Calculated properties

Crystal & Symmetry & Functional & Result & measured \\
\hline
SrLa$_3$Ni$_2$O$_8$ & #38 & r2SCAN+U shifted to the HSE06 gap & refractive index at long wavelengths 2.57; electronic permittivity 6.59; refractive index at 589 nm 1.93; birefringence at long wavelengths 0.582; birefringence at 589 nm 0.414; onset of direct absorption at 1 per μm 1.57 eV & - \\
CuMn2O4 & Imma & r2SCAN+U & volume 11 Å³ per atom & CuMn2O4 (Fd-3m): volume 10.25 Å³/atom (diffraction) \\